DFT results

| Compound | Space group | Theory | Bulk modulus [GPa] | experimental value |
|---|---|---|---|---|
| stishovite (SiO2) | P42/mnm | r²SCAN | 311 | bulk modulus 313 GPa (stishovite (rutile type), fitted with K' = 1.7) |
| sodium monouranate | Pbam, #55 | r²SCAN | 65 | - |
| zinc germanate | R-3, #148 | r2SCAN+rVV10 | 123 | bulk modulus 117.8 GPa (powder, 295 K, synchrotron X-ray diffraction in a diamond anvil cell) |
| Ge2SeS | Pmc21, #26 | r²SCAN | 23 | - |
| Nb2MoRu | Fm-3m, #225 | r²SCAN | 241 | - |
| Ta6PtSn | Pm-3, #200 | r²SCAN | 212 | - |
| Cs3MoO3F3 | R3, #146 | PET-MAD-S 1.6+D3(BJ) (machine-learned potential) | 34 | - |
| YCuSc4S8 | R3m, #160 | r²SCAN | 75 | - |
| NiRhCuIn | F-43m, #216 | r²SCAN | 174 | - |
| Ni3Zn4 | P63/m, #176 | r²SCAN | 151 | - |
| C2H6Br2SSe | P21/c, #14 | r2SCAN+rVV10 | 12 | - |
| AuSc6Se5 | C2/m, #12 | r²SCAN | 79 | - |
| indium antimonide-IV | Cmcm, #63 | r2SCAN+rVV10 | 43 | InSb (zincblende, F-43m): bulk modulus 47.4 GPa |
| LuMnAl | Imma | MACE-MPA-0 (machine-learned potential) | 79 | - |
| LaPt3Zn2 | P6/mmm, #191 | r²SCAN | 155 | - |
| BaFe2SbAs | I4mm, #107 | PBEsol | 74 | - |
| La2NiSnO6 | P21/c | r2SCAN+U | 158 | - |
| SrPd2As2 | I4/mmm, #139 | r2SCAN+rVV10 | 95 | - |
| SnGe4Te5 | Immm | r2SCAN+rVV10 | 51 | - |
| ZnInCrSe4 | Imma | r²SCAN | 70 | - |
| InSiS3 | P-31m, #162 | r2SCAN+rVV10 | 36 | - |
| Au2PbP2 | Cmcm, #63 | r²SCAN | 92 | - |
| Li2Mn3Rh2O10 | I41 | r2SCAN+U | 128 | - |
| Ba2PdSn6 | P-3m1, #164 | r²SCAN | 34 | - |